DFT results

AlB2-type CrB2 was studied in B3LYP, where its shear modulus of a randomly oriented polycrystal equals 190 GPa, its effective isotropic Young modulus Y equals 444 GPa, its Poisson coefficient ν in the isotropic approximation equals 0.169, its C11 equals 616 GPa, its C12 equals 104 GPa and its C13 equals 65.4 GPa. When it is measured, the shear modulus is 175 GPa (single crystal, 300 K, rectangular parallelepiped resonance), the Young's modulus is 540 GPa, the Poisson's ratio is 0.206 (single crystal, 300 K, rectangular parallelepiped resonance), the C11 is 583.7 GPa (single crystal, 300 K, rectangular parallelepiped resonance), the C12 is 117.3 GPa (single crystal, 300 K, rectangular parallelepiped resonance) and the C13 is 119.7 GPa (single crystal, 300 K, rectangular parallelepiped resonance).
Within r2SCAN, CoPdGe (No. 63) (treated as non-magnetic) is found to have an enthalpy of formation of -0.05 eV atom⁻¹.
GdCo3 (No. 166) was studied in r2SCAN, where its Drude plasma energy ħΩ_p equals 2.77 eV, its rms Fermi velocity ⟨v_F²⟩^(1/2) equals 2.41 ×10⁵ m/s, its ρ0λ product equals 19.7 ×10⁻¹⁶ Ω m², its ωp,min equals 2.50 eV, its highest plasma frequency ωp in any direction equals 2.90 eV and its resistivity–mean free path product along the best axis equals 18.0 ×10⁻¹⁶ Ω m².
CsCuScTe3 (No. 11) was studied in r2SCAN+rVV10, where its DOS at EF with SOC equals 0.36 per eV per atom.
Na2YBiO4 (P2/m) was studied in HSE12, where its calculated Eg^dir equals 3.721 eV, its mh* (harmonic average over directions) equals 0.969 m_0, its Hill-averaged shear modulus GH equals 48.26 GPa, its Young's modulus (Voigt–Reuss–Hill average) equals 121.8 GPa, its Poisson's ratio (Hill) equals 0.261 and its polycrystalline longitudinal sound velocity equals 5.032 km/s.
Within PBEsol, UBi (No. 166) is found to have a ħω_p (majority spin) of 0.90 eV, a density of states at the Fermi energy in the majority spin channel of 1.35 per eV per atom, a λ (majority spin) of 0.057, a majority-spin transport electron-phonon coupling constant of 0.068, a ħω_p (minority spin) of 2.0 eV and a minority-spin density of states at the Fermi level of 0.17 per eV per atom.
Within r2SCAN+rVV10, Ce2USe4 (I-42d) is found to have a magnetic moment of 0.86 Bohr magnetons per atom.
SnS (No. 2) was studied in HSE06+SOC, where its σ/τ (undoped, 600 K) equals 0.00034 ×10¹⁸ per Ω m s and its σ/τ (undoped, 900 K) equals 0.016 ×10¹⁸ per Ω m s.